DFT results

tin monophosphide (#107); LDA; volume: 21.3 Å³ per atom
YV₄Fe₈ (#139); r2SCAN; volume: 13.6 Å³ per atom
tetragonal germania; PBE; volume: 9.8 Å³ per atom [measured: volume = 9.23 Å³/atom (diffraction)]
B2 AuZn (#221), at 5 GPa; CHGNet 0.3.0 (machine-learned potential); volume: 15.6 Å³ per atom [measured: AuZn (Pm-3m) at ambient pressure: volume = 16.23 Å³/atom (diffraction)]
magnesium germanium arsenide (#156); PBEsol; volume: 25.2 Å³ per atom
cubic perovskite potassium magnesium trifluoride; PET-OMat-S (machine-learned potential); volume: 13.3 Å³ per atom [measured: volume = 12.67 Å³/atom (diffraction)]
B2 MgLa (#221), -1% uniaxial strain along [001]; PET-OMat-S (machine-learned potential); volume: 31.2 Å³ per atom [measured: unstrained MgLa (Pm-3m): volume = 31.05 Å³/atom (diffraction)]
TbLuW₂C₃ (#8); r2SCAN; volume: 14.4 Å³ per atom
KBaCrF6 (F-43m); r2SCAN+U; volume: 14.9 Å³ per atom
BaScSb (I4/mmm); r2SCAN+rVV10; volume: 32.6 Å³ per atom
magnesium germanium nitride (#156), +3% biaxial strain in the (0001) plane; PBEsol; volume: 12.5 Å³ per atom
MgBeO₂ (#33); r2SCAN; volume: 9.0 Å³ per atom
BeSTe₄ (#82); r2SCAN; volume: 28.6 Å³ per atom
Ni3MnO4 (Cmmm); r2SCAN+U; volume: 9.6 Å³ per atom
TlIn₂Cl₃ (#63); vdW-DF-cx; volume: 28.5 Å³ per atom
ZrInN₂ (#123); PBEsol; volume: 12.4 Å³ per atom
LiNO2 (Imm2); PBEsol; volume: 10.1 Å³ per atom
LaIrSi₂ (#63); r2SCAN; volume: 19.5 Å³ per atom
fluorite-type PtGa2 (Fm-3m); PBE; volume: 18.1 Å³ per atom [measured: volume = 17.21 Å³/atom (diffraction)]
TiAgPt₂ (#187); PBEsol; volume: 15.5 Å³ per atom
AgMnCl₃ (#182); r2SCAN+rVV10; volume: 21.1 Å³ per atom
wurtz-kesterite Ag₂ZnSiS₄; HSE06; volume: 21.2 Å³ per atom
NaTi2O4 (Pmmn); r2SCAN+U; volume: 12.6 Å³ per atom [measured: NaTi2O4 (Pnma): volume = 10.51 Å³/atom (diffraction)]
Ta₂Nb₂C₃ (#160); MACE-MPA-0 (machine-learned potential); volume: 12.4 Å³ per atom